Measured properties

## MnLa3AlS7 (P63, Z = 2)
Experimental results
unit cell volume: 545 Å³, or 22.71 Å³ per atom

## CeSiO4 (zircon, I41/amd, 24 atoms per cell, powder, 300 K, high-pressure synchrotron XRD)
Experimental results
unit cell volume: 301 Å³, or 12.54 Å³ per atom

## GdCo5 (P6/mmm, 6 atoms per cell, diffraction)
Experimental results
unit cell volume: 84.75 Å³, or 14.12 Å³ per atom

## As2Pt (Pa-3, Z = 4, diffraction)
Experimental results
unit cell volume: 212.4 Å³, or 17.70 Å³ per atom

## Na2NiO2 (Cmc21, Z = 4, diffraction)
Experimental results
unit cell volume: 236.8 Å³, or 11.84 Å³ per atom

## KAuF6 (R-3m, hexagonal axes, 24 atoms per cell, diffraction)
Experimental results
unit cell volume: 356 Å³, or 14.83 Å³ per atom

## FeC12O6N24H24Br2 (P-1, 69 atoms per cell, 173 K, diffraction)
Experimental results
unit cell volume: 724.9 Å³, or 10.51 Å³ per atom

## MnS (zincblende, F-43m, Z = 4, 298 K, red form)
Experimental results
unit cell volume: 175.6 Å³, or 21.95 Å³ per atom

## CuBiMg (cubic fluorite-like, F-43m, Z = 4)
Experimental results
unit cell volume: 244.8 Å³, or 20.40 Å³ per atom

## ThIr2 (MgCu2 type, Fd-3m, 24 atoms per cell)
Experimental results
unit cell volume: 449.8 Å³, or 18.74 Å³ per atom

## Ni3Pb2S2 (β, shandite, R-3m, hexagonal axes, Z = 3, 298 K, natural specimen, X-ray diffraction)
Experimental results
unit cell volume: 367.8 Å³, or 17.51 Å³ per atom

## Y5Ir4Si10 (Sc5Co4Si10 type, P4/mbm, 38 atoms per cell)
Experimental results
unit cell volume: 672.1 Å³, or 17.69 Å³ per atom